Simulation summary

1. tetragonal BeZnSn2As4 (space group No. 82): r2SCAN atomic volume 24 Å^3/atom
2. monoclinic YNbO4: PET-MAD-S 1.6 (machine-learned potential) atomic volume 12 Å^3/atom [measured: volume = 12.22 Å³/atom (diffraction)]
3. tetragonal Nb4Co3Ir (space group No. 139): HSE06 atomic volume 14 Å^3/atom
4. Zr5W (space group C2/m): PBEsol atomic volume 21 Å^3/atom
5. hexagonal Zr2PbP (space group No. 194), -1% biaxial strain in the (10-10) plane: r2SCAN atomic volume 22 Å^3/atom
6. cubic K2LiAlH6 (space group No. 225), at 1.5 GPa: PET-OMat-S (machine-learned potential) atomic volume 11 Å^3/atom
7. AgBC4N4 (space group P-43m), -1% uniaxial strain along [001]: r2SCAN atomic volume 19 Å^3/atom
8. monoclinic Na3Sc2ZrO6 (space group No. 12): r2SCAN atomic volume 12 Å^3/atom
9. KCr4O8 (space group I4/m): r2SCAN atomic volume 11 Å^3/atom
10. orthorhombic Ca5Al2Si2N8 (space group No. 60): r2SCAN atomic volume 13 Å^3/atom
11. Ba2Cu2BiAs (space group P-6m2), P-6m2 order with 50% unlike pairs: PBEsol atomic volume 27 Å^3/atom
12. ScIr2PdB (space group P4/mmm): r2SCAN atomic volume 14 Å^3/atom
13. Ba2HgTeO6 (space group Fm-3m): r2SCAN atomic volume 15 Å^3/atom
14. orthorhombic K2CuI (space group No. 63): PET-MAD-S 1.6 (machine-learned potential) atomic volume 40 Å^3/atom
15. orthorhombic InGaBAs3 (space group No. 44): LDA atomic volume 20 Å^3/atom
16. monoclinic B5N2Sb2As (space group No. 8): HSE06 atomic volume 12 Å^3/atom
17. PbZrO4 (space group I41/a): PBE0 atomic volume 12 Å^3/atom
18. orthorhombic TiMo3N4 (space group No. 38): r2SCAN atomic volume 10 Å^3/atom
19. AgAl5 (space group Pmmm): r2SCAN atomic volume 16 Å^3/atom
20. Li3RhO4 (space group Cmmm): HSE06 (remark: not the ground state) atomic volume 9 Å^3/atom
21. tetragonal Ti3HfCN3 (space group No. 107): r2SCAN+D3(BJ) atomic volume 10 Å^3/atom
22. orthorhombic ZrTa2C (space group No. 65): r2SCAN+SOC atomic volume 16 Å^3/atom
23. MgYPdRh (space group F-43m): r2SCAN atomic volume 18 Å^3/atom
24. orthorhombic Zr2Ti2Au (space group No. 65): SOGGA atomic volume 19 Å^3/atom